Formula	Space group	System	observed	Theory	Remark	Result
NbS2Br2	C2/m	sheet, 3 layers	-	r2SCAN+D3(BJ)	-	cleaving energy 0.27 J/m2
triclinic NiPt	P-1, #2	-	-	r²SCAN	-	C11 356 GPa; C12 170 GPa; C13 145 GPa; C22 349 GPa; C23 141 GPa; C33 362 GPa
tetragonal YNi<sub>2</sub>Si<sub>2</sub>	I4/mmm, #139	-	-	r²SCAN	-	CIE 1976 lightness 69; color coordinate a* 8; CIELAB yellow-blue coordinate b* 3; C*<sub>ab</sub> 8
AlAs	P42/mnm	-	-	HSE	doubtful: it includes the strain energy of another functional's geometry	total energy per atom referenced to the zinc-blende (B3) structure 70.50 meV atom⁻¹
tetragonal FeRhPdPt	I-4m2, #119	-	-	r²SCAN	-	real part of the dielectric function at 633 nm -11; imaginary permittivity ε″ at 633 nm 36
cubic Ca<sub>3</sub>Pd<sub>6</sub>Ga<sub>2</sub>	Im-3m, #229	-	-	r²SCAN	-	Ca-3d N(E<sub>F</sub>) per eV per Ca atom 0.32; Pd-4d N(E<sub>F</sub>) per eV per Pd atom 0.18; Ga-4s N(E<sub>F</sub>) per eV per Ga atom 0.053; Ga-4p N(E<sub>F</sub>) per eV per Ga atom 0.47
tetragonal AuInSe<sub>2</sub>	P4<sub>2</sub>/m, #84	at 300 K	-	r2SCAN+rVV10	-	third-order force as a percentage of the second-order force for classical thermal displacements 22; % of heat-carrying phonon scattering from 4ph processes 16; coherences' conductivity κ<sub>C</sub> as a percentage of total lattice thermal conductivity 9
monoclinic Tl<sub>6</sub>Ti<sub>2</sub>O<sub>6</sub>S	C2/m, #12	-	-	r²SCAN	-	V/N 23.2 Å3/atom
FeS	Cmme	-	FeS (P-62c): volume = 15.10 Å³/atom (diffraction)	r2SCAN+rVV10	-	V/N 18.4 Å3/atom
cubic SrN<sub>2</sub>O<sub>6</sub>(110) on half-Heusler yttrium platinum antimonide (110)	-	-	-	r2SCAN+rVV10	-	separation work 0.946 J/m2; shortest interfacial contact distance 2.09 angstrom; interfacial dipole shift 0.171 eV
tetragonal ScCoBC	P4/nmm, #129	-	-	r²SCAN	-	Co quadrupolar coupling magnitude 16.1 MHz; position of the highest-frequency peak in the cobalt NQR spectrum 3.45 MHz; electric field gradient V<sub>zz</sub> at B -1.83 ×10²¹ V/m²; B-site field-gradient asymmetry parameter 0.00; B quadrupolar coupling magnitude 1.79 MHz; position of the highest-frequency peak in the boron NQR spectrum 0.896 MHz
rhombohedral InAlO<sub>3</sub>	R3m, #160	at 12 GPa	-	PET-OMat-S (machine-learned potential)	-	V/N 10.6 Å3/atom